r2SCAN+rVV10 run on CuS (copper(II) sulfide) (F-43m), spin-paired calculation finished: mean atomic volume = 17 Å³/atom; vs measured: CuS (P63/mmc): volume 16.96 Å³/atom (295 K, diffraction)
HISS run on MgHfBi (P4/nmm) finished: mean atomic volume = 24 Å³/atom
r2SCAN+rVV10 run on Rb2CdZn5O7 (Pmn21) finished: mean atomic volume = 14 Å³/atom
DFT-r2SCAN run on Zn16RhSi15O48 (P1) finished: mean atomic volume = 11 Å³/atom
r2SCAN+D4 run on BaGd2CuO5 (Pnma) finished: mean atomic volume = 14 Å³/atom; vs measured: volume 14.16 Å³/atom (diffraction)
DFT-r2SCAN run on NaTi(HF2)F4 (P-1) finished: mean atomic volume = 14 Å³/atom
r2SCAN+rVV10 run on GdZrSb (I4/mmm) finished: mean atomic volume = 26 Å³/atom
DFT-r2SCAN run on Ir3Ge (I4/mcm) finished: mean atomic volume = 14 Å³/atom
DFT-PBEsol run on ordered Sr0.5Ca0.5MgCu2 (P4/mmm), uniaxially strained by +2% along [100] finished: mean atomic volume = 19 Å³/atom
vdW-DF3-opt1 run on PdPtAuCu2 (Cm) finished: mean atomic volume = 14 Å³/atom
DFT-r2SCAN run on palmierite-type Ba3Nb2O8 finished: mean atomic volume = 17 Å³/atom; vs measured: volume 17.29 Å³/atom (diffraction)
r2SCAN+SOC run on SrRh2Sn2 (I4/mmm) finished: mean atomic volume = 23 Å³/atom